First-principles data

As measured, As2S3 (P21/c) has a volume of 23.38 Å³/atom (diffraction). According to r²SCAN+rVV10, rhombohedral As2S3 (R3c) has a V/N of 26 A^3/atom.
Experimentally, AgCl (Fm-3m) has a volume of 21.33 Å³/atom (diffraction). According to MACE-MPA-0 (machine-learned potential), rock salt AgCl (initially in the B1 phase) has a V/N of 22 A^3/atom.
At the r²SCAN level, tetragonal CuSn2 (I4/mcm) shows a V/N of 21 A^3/atom.
At the GGA-PBEsol level, cubic ReBe4Ge (F-43m) shows a V/N of 10 A^3/atom.
According to r²SCAN, B2 CaHg has a V/N of 26 A^3/atom.
When Ag (Fm-3m) is measured, the volume is 17.05 Å³/atom (293 K, diffraction). At the GGA-PBE level, Ag shows a V/N of 18 A^3/atom.
According to r²SCAN, HfNiSi (F-43m) (at 8 GPa) has a V/N of 15 A^3/atom.
According to LDA, monoclinic SnGeCSi2 (Cm) has a V/N of 18 A^3/atom.
According to GGA-PBEsol, tetragonal ZrHfCN (P4/mmm) has a V/N of 12 A^3/atom.
In the lab, ScAg2Al (Fm-3m) shows a volume of 17.68 Å³/atom (diffraction). At the r²SCAN level, cubic ScAg2Al (Fm-3m) shows a V/N of 18 A^3/atom.
At the r²SCAN+rVV10 level, orthorhombic TlSrCl3 (Pnma) shows a V/N of 31 A^3/atom.
At the r²SCAN level, monoclinic Pt4PbAs4P2 (Cc) shows a V/N of 19 A^3/atom.